Simulation summary

TiMnRu2 in P4/mmm by DFT-r2SCAN → mean atomic volume 14.0 A^3/atom
monoclinic AuCAs in No. 6 by r²SCAN+rVV10 → mean atomic volume 16.4 A^3/atom
high-temperature Ru2Ge3 by DFT-PBEsol → mean atomic volume 15.1 A^3/atom; vs experiment: volume 14.76 Å³/atom (diffraction)
orthorhombic DyMnB4 in No. 55 by DFT-r2SCAN → mean atomic volume 9.7 A^3/atom
orthorhombic ZnPbGeO4 in No. 26 by DFT (LDA) → mean atomic volume 12.5 A^3/atom
tetragonal TeSe in No. 139 by r²SCAN+rVV10 → mean atomic volume 27.2 A^3/atom
rhombohedral TlAsF6 in No. 166 by MS0 → mean atomic volume 15.8 A^3/atom
trigonal MgZn5Se6 in No. 156 by MACE-MPA-0+D3(BJ) (machine-learned potential) → mean atomic volume 23.4 A^3/atom
ε-Mn4N by DFT-r2SCAN → mean atomic volume 12.5 A^3/atom; vs experiment: volume 11.57 Å³/atom (diffraction)
monoclinic In4SnO8 in No. 12 by DFT-HSE06 → mean atomic volume 14.4 A^3/atom
monoclinic HfZr5In3N3 in No. 8 by HSEsol → mean atomic volume 16.9 A^3/atom
ScPt5Al2 in I4/mmm by DFT-r2SCAN → mean atomic volume 15.1 A^3/atom